Calculated properties

Compound & Symmetry & System & Theory & Average volume per atom [Å^3/atom] & measured \\
\hline
BrLuSe & Pmmn & - & r2SCAN+rVV10 & 29.0 & - \\
O2Y3 & R-3m & - & MACE-MPA-0 (machine-learned potential) & 17.9 & - \\
Cu2GaTi & Fm-3m & - & r2SCAN & 13.2 & - \\
Cu3Pd12Rh & P4/mmm & - & r2SCAN & 14.3 & - \\
HfPt3S3Se5 & Pm & - & HSE06+D3(BJ) & 20.2 & - \\
ClCs2Hg & Cmcm & - & BEEF-vdW & 52.1 & - \\
BaMn2O11Ru4 & C2/c & - & r2SCAN & 11.3 & - \\
WAu5 & P-62m & +2.4% biaxial strain in the (0001) plane & r2SCAN & 17.5 & - \\
In3Sc2Zr & P4/mmm & - & r2SCAN & 22.1 & - \\
SSe3Zn4 & P-43m & under an applied pressure of 2 GPa & Stillinger-Weber (force field) & 21.5 & - \\
PtPd2Mg & P4/mmm & - & vdW-DF3-opt2 & 15.2 & - \\
CoCuIn & I4mm & at 4 GPa & BEEF-vdW & 14.2 & - \\
AuGe2La2Zn & Pmm2 & - & r2SCAN & 23.7 & - \\
carbon dioxide (CO2) & P4_2/mnm & under an applied pressure of 4 GPa & LDA & 10.5 & CO2 (Pa-3) at ambient pressure: volume = 14.82 Å³/atom (150 K, diffraction) \\
Y4CoSe3 & P2/c & - & r2SCAN & 24.2 & - \\
LiCrVO4 & Imma & - & r2SCAN+U & 10.1 & - \\
HfZr2S4Se2 & Cm & - & LDA & 21.7 & - \\
BaCr2GaO8 & P-3 & magnetic ordering: ferromagnetic & PBEsol & 14.0 & - \\
PtAu3 & Pmmm & - & HSE06 & 16.9 & - \\
Na2LaIrO6 & P21/c & - & r2SCAN & 13.5 & - \\
Au3Cu2Sn & R32 & - & PBEsol & 17.8 & - \\
AsCNa2NiO7 & P2_1/m & - & r2SCAN+U & 12.7 & - \\
Ga2Se2Te & I4_1md & - & SevenNet-0 (machine-learned potential) & 30.5 & volume = 28.26 Å³/atom (diffraction) \\
AgAs2Ca2Cu & P-6m2 & - & PBEsol & 20.6 & - \\
Fe6GaNiRh4 & Pmmm & - & r2SCAN & 12.8 & - \\
alpha-iron disilicide & - & under biaxial strain of -1.6% in the (001) plane & PET-OMat-S (machine-learned potential) & 12.2 & unstrained FeSi2 (P4/mmm): volume = 12.88 Å³/atom (diffraction) \\
W4CuAl3 & P3m1 & - & PBEsol & 15.1 & - \\
AlGa7Rh8 & R3 & - & r2SCAN & 14.0 & - \\
Ni6Sc3Si2 & Im-3m & - & r2SCAN & 13.6 & - \\
vacancy-ordered double perovskite cesium tellurium bromide & - & under uniaxial strain of -0.75% in the [001] direction & HSE06 & 39.1 & unstrained Cs2TeBr6 (Fm-3m): volume = 35.71 Å³/atom (diffraction) \\
IrLa2 & Pnnm & - & PBEsol & 32.1 & - \\
MgZn2HgSe4 & I-4 & - & PBEsol & 24.8 & - \\